DFT results

We ran PET-OMAD-S (machine-learned potential) on CaNaRb₂F₆ (Fm3̄m) (under 9 GPa) and found that its volume is 14.7 Å³ per atom.
We ran r2SCAN meta-GGA on RbCoO2 (Pna21) and found that its volume is 16.4 Å³ per atom.
We ran PET-OMAD-S (machine-learned potential) on SiO₂ (P2₁/c) (under biaxial strain of -0.75% in the (100) plane) and found that its volume is 16.3 Å³ per atom. In experiments on unstrained SiO2 (P3221), the volume is 12.54 Å³/atom (diffraction).
We ran HISS on ordered AlP₀.₈Sb₀.₂ (R3m) and found that its volume is 21.9 Å³ per atom.
When AgHg2GaTe4 (I-42m) (-1.5% biaxial strain in the (001) plane) is calculated with PET-OMat-S (machine-learned potential), the volume is 33.9 Å³ per atom.
We ran r2SCAN meta-GGA on Mn₂YGeC (Cmcm) and found that its volume is 15.0 Å³ per atom.
When ordered Sn₀.₂₅Ge₀.₅Si₀.₂₅O₂ (Cmmm) is calculated with DFT (PBEsol), the volume is 9.7 Å³ per atom.
When Ni₃N (P6₃22) is calculated with DFT (PBEsol), the volume is 9.5 Å³ per atom.